the niobium cobalt silicide NbCoSi in Pnma was studied in DFT (r2SCAN), where its resistivity times mean free path along worst axis equals 66.1 ×10⁻¹⁶ Ω m².
Within HSE06 + SOC, SnAs4Se7 in P-3m1 is found to have a undoped conductivity over relaxation time (a, 300 K) of 0.0014 ×10¹⁸ per Ω m s, a undoped conductivity over relaxation time (a, 600 K) of 0.16 ×10¹⁸ per Ω m s and a undoped conductivity over relaxation time (a, 900 K) of 0.86 ×10¹⁸ per Ω m s.
intermetallic Ag5Zn7 in C2/m was studied in DFT (r2SCAN), where its bulk modulus equals 101 GPa.
ordered Cs1.5K0.5NO3 in P-3m1 was studied in DFT (r2SCAN), where its electron effective mass equals 31.00 electron masses.
the palladium copper arsenide Pd4Cu3As in I4/mmm was studied in DFT (r2SCAN), where its formation energy equals -0.19 eV per atom.
LaYCu2O2S2 in P4mm was studied in DFT (r2SCAN), where its r2SCAN gap without the coupling equals 1.93 eV.
Within DFT (PBEsol), the lanthanum niobium oxide LaNbO4 in P2/c (remark: without LO-TO splitting) is found to have a highest zone-center phonon of 775 cm⁻¹. In the lab, LaNbO4 (monoclinic fergusonite, C2/c) shows a highest zone-centre phonon of 803.4 cm⁻¹ (powder, 300 K, Raman spectroscopy).
Within BEEF-vdW, In4NAsSb2 in P3m1 (remark: doubtful: it includes the strain energy of another functional's geometry) is found to have a formation energy of 0.18 eV per atom.
Within DFT (r2SCAN), BaRh2Ge4S6 in Pbca is found to have a formation energy of -0.88 eV per atom.
the barium rhodium palladium arsenide Ba2RhPd3As4 in P-4m2 was studied in DFT (r2SCAN), where its formation energy equals -0.81 eV per atom.
Rh6VO4(PO4)5 in Imm2 was studied in DFT (r2SCAN), where its Fröhlich coupling α of the holes equals 1.45, its binding of the holes' large polaron equals 126.0 meV, its mean energy of the longitudinal polar phonons equals 86 meV, its electronic permittivity behind the polarons equals 5.16 and its static permittivity behind the polarons equals 7.5.
NiZnGe in I4/mmm was studied in DFT (r2SCAN), where its bulk modulus equals 121 GPa.
Within PET-MAD-S 1.6+D3(BJ) (machine-learned potential), MgCd3Po4 in P-43m is found to have a lowest optical phonon at the zone centre (negative if imaginary) of 28.80 cm⁻¹.
Mn3Rh in Immm was studied in DFT (r2SCAN), where its volume equals 14.0 Å³ per atom.
ZnCd2C3N6 in C2/m (+2% biaxial strain in the (010) plane, other dimensions held) was studied in DFT (r2SCAN), where its energy relative to the unstrained cell equals 8.832 meV/atom and its mean in-plane stress, positive in tension equals 5.479 GPa.
Within DFT (PBEsol), the (100) facet of magnesium lanthanum silver silicide MgLaAgSi2 in I-4m2 (4.2 Å film) is found to have a density of states within about 0.2 eV of the Fermi level of 0.504 states/eV per atom.
TlSc(BO3)2 in R-3 was studied in r²SCAN shifted to the HSE06 gap, where its onset of direct absorption at 1 per μm equals 4.55 eV, its calculated onset above band gap equals 0.56 eV, its onset of direct absorption at 10 per μm equals 4.78 eV, its direct absorption at 589 nm equals 0.00 per μm and its efficiency of an ideal solar cell 0.5 μm thick by direct absorption equals 0.0 %.
AgMg2InSe4 in I-42m was studied in r²SCAN+rVV10, where its formation energy equals -0.97 eV per atom.
Within DFT (r2SCAN), intermetallic Sr2Pd3In2 in C2/m is found to have a colour CIELAB (L*) of 77, a colour CIELAB (a*) of 4, a colour CIELAB (b*) of 2 and a colour CIELAB (C*) of 5.
Interstitial F in MgSiN2 in R-3m was studied in the study of a defect (r²SCAN, against HSE06's band edges), where its defect's formation energy in mid-gap, under the growth that favours it equals 7.21 eV and its mid-gap cost of interstitial F from its element equals 1.93 eV.
A bromine-on-nitrogen antisite defect (Br_N) in Li6NBr3 in Ibca (site 8a at 0 0 0) was studied in r²SCAN with HSE06 band edges (remark: further charges may be stable), where its transition level above valence band (+2/+1) equals 2.67 eV, its transition level below conduction band (+2/+1) equals 0.81 eV and its transition level above valence band (+1/0) equals 3.29 eV.
CsLiVCl6 in P312 was studied in r²SCAN + SOC, where its orbital moments (spins along c, V) equals -0.008 μB and its orbital moments (spins along [1 −1 0], V) equals -0.030 μB.
intermetallic RuGa3 in P42/mnm was studied in r²SCAN shifted to the HSE06 gap, where its refractive index at 589 nm (across c) equals 4.84 and its refractive index at 589 nm (along c) equals 4.31.
The (110) facet of copper indium sulfide CuInS2 in Pna21 (top layer CuS, then S, from the bulk band edges) was studied in hybrid DFT (HSE06), where its surface electron affinity equals 4.92 eV. In the lab, CuInS2 (chalcopyrite, I-42d) shows a surface electron affinity of 4.04 eV.